Computed values

- LiNiF4 (P21/c): r²SCAN+U Curie temperature 43 K, mean field temperature 70 K, Curie Weiss temperature 70 K, magnon bandwidth 60 meV, spin wave stiffness 51 meV Å², exchange stiffness 0.33 pJ/m
- CoMn5O12 (C2/m, monoclinic): r²SCAN+U+rVV10 Curie temperature 76 K, mean field temperature 129 K, Curie Weiss temperature 104 K, magnon bandwidth 118 meV, spin wave stiffness 31 meV Å², exchange stiffness 1.1 pJ/m
- Ag3MnF6 (P21/c, monoclinic): r²SCAN+U Curie temperature 5.9 K, mean field temperature 8.1 K, Curie Weiss temperature 8.1 K, magnon bandwidth 1.5 meV, spin wave stiffness 4.8 meV Å², exchange stiffness 0.06 pJ/m
- Sc2Co2Al (Cmmm, orthorhombic): DFT (r2SCAN) Curie temperature 523 K, mean field temperature 810 K, Curie Weiss temperature 810 K, magnon bandwidth 948 meV
- Na2NiCoF6 (P21/c, monoclinic): r²SCAN+U Curie temperature 84 K, mean field temperature 118 K, Curie Weiss temperature -111 K, magnon bandwidth 31 meV, spin wave stiffness 295 meV Å², exchange stiffness 1.0 pJ/m
- rhombohedral LaNiO3: DFT (r2SCAN) Curie temperature 396 K, mean field temperature 723 K, Curie Weiss temperature 696 K, magnon bandwidth 1040 meV [measured: Curie-Weiss temperature -1780 K (perovskite, metallic, weakly temperature-dependent susceptibility)]
- Rb2ScV3F12 (R-3m, rhombohedral): DFT (r2SCAN) Curie temperature 77 K, mean field temperature 204 K, Curie Weiss temperature 204 K, magnon bandwidth 60 meV, spin wave stiffness 23 meV Å², exchange stiffness 0.25 pJ/m
- K3Pd2O4 (Cmcm): DFT (r2SCAN) Curie temperature 37 K, mean field temperature 190 K, Curie Weiss temperature 174 K, magnon bandwidth 395 meV
- SnVI4 (C2/m, monoclinic): r²SCAN+U+rVV10 Curie temperature 7.2 K, mean field temperature 28 K, Curie Weiss temperature 28 K, magnon bandwidth 9.8 meV
- Ba4Ir2O9 (P-3m1): DFT (r2SCAN) Curie temperature 235 K, mean field temperature 544 K, Curie Weiss temperature 544 K, magnon bandwidth 274 meV
- NiWO4 (C2/m, monoclinic): r²SCAN+U Curie temperature 8.4 K, mean field temperature 16 K, Curie Weiss temperature 16 K, magnon bandwidth 7.9 meV, spin wave stiffness 7.6 meV Å², exchange stiffness 0.08 pJ/m [measured: NiWO4 (P2/c): Curie-Weiss temperature -85 K (along b, by magnetic susceptibility, on a single crystal)]
- CsRb2CdF6 (P-1, triclinic): DFT (r2SCAN) Curie temperature 60 K, mean field temperature 387 K, Curie Weiss temperature 376 K, magnon bandwidth 2020 meV